cadmium telluride CdTe in R-3m, rhombohedral
functional: r²SCAN shifted to the HSE06 gap + spin-orbit coupling
refractive index extrapolated to infinite wavelength: 2.61
ε$_{inf}$: 6.80
real part of the complex refractive index at 589 nm: 3.07
zero-frequency electronic birefringence Δn(0): 0.061
refractive-index anisotropy at 589 nm: 0.237
direct absorption edge (α = 1 μm⁻¹): 2.05 eV
experimental value: CdTe (F-43m): refractive index = 2.7 (at 3000 nm), electronic permittivity = 7.1

C$_2$H$_2$ClN$_3$ in Pca2$_1$, orthorhombic
functional: r²SCAN+rVV10 shifted to the HSE06 gap
refractive index extrapolated to infinite wavelength: 1.72
ε$_{inf}$: 2.96
real part of the complex refractive index at 589 nm: 1.74
zero-frequency electronic birefringence Δn(0): 0.284
refractive-index anisotropy at 589 nm: 0.302
ν$_d$: 43

Ca(BH4)2 in P42/m
functional: r²SCAN shifted to the HSE06 gap
refractive index extrapolated to infinite wavelength: 1.65
ε$_{inf}$: 2.73
real part of the complex refractive index at 589 nm: 1.67
zero-frequency electronic birefringence Δn(0): 0.014
refractive-index anisotropy at 589 nm: 0.015
ν$_d$: 44

Cs4Cd2PbSn in Amm2
functional: r²SCAN shifted to the HSE06 gap
refractive index extrapolated to infinite wavelength: 3.23
ε$_{inf}$: 10.4
real part of the complex refractive index at 589 nm: 3.88
zero-frequency electronic birefringence Δn(0): 0.664
refractive-index anisotropy at 589 nm: 2.041
direct absorption edge (α = 1 μm⁻¹): 0.99 eV

zinc hafnium fluoride Zn$_2$HfF$_8$ in C2/m, monoclinic
functional: r²SCAN shifted to the HSE06 gap
refractive index extrapolated to infinite wavelength: 1.51
ε$_{inf}$: 2.29
real part of the complex refractive index at 589 nm: 1.52
zero-frequency electronic birefringence Δn(0): 0.020
refractive-index anisotropy at 589 nm: 0.021
ν$_d$: 87

BaLaAuSeS2 in Cmcm
functional: r²SCAN+rVV10 shifted to the HSE06 gap
refractive index extrapolated to infinite wavelength: 2.56
ε$_{inf}$: 6.56
real part of the complex refractive index at 589 nm: 2.77
zero-frequency electronic birefringence Δn(0): 0.072
refractive-index anisotropy at 589 nm: 0.107
direct absorption edge (α = 1 μm⁻¹): 2.60 eV

Br<sub>4</sub>F<sub>2</sub>K<sub>2</sub>U in C2/m
functional: r²SCAN+U shifted to the HSE06 gap
refractive index extrapolated to infinite wavelength: 1.70
ε$_{inf}$: 2.89
real part of the complex refractive index at 589 nm: 1.73
zero-frequency electronic birefringence Δn(0): 0.111
refractive-index anisotropy at 589 nm: 0.125
ν$_d$: 35

sodium yttrium bismuth sulfide Na$_2$YBiS$_4$ in P2/m, monoclinic
functional: r²SCAN shifted to the HSE06 gap
refractive index extrapolated to infinite wavelength: 2.53
ε$_{inf}$: 6.38
real part of the complex refractive index at 589 nm: 2.72
zero-frequency electronic birefringence Δn(0): 0.186
refractive-index anisotropy at 589 nm: 0.245
ν$_d$: 9.9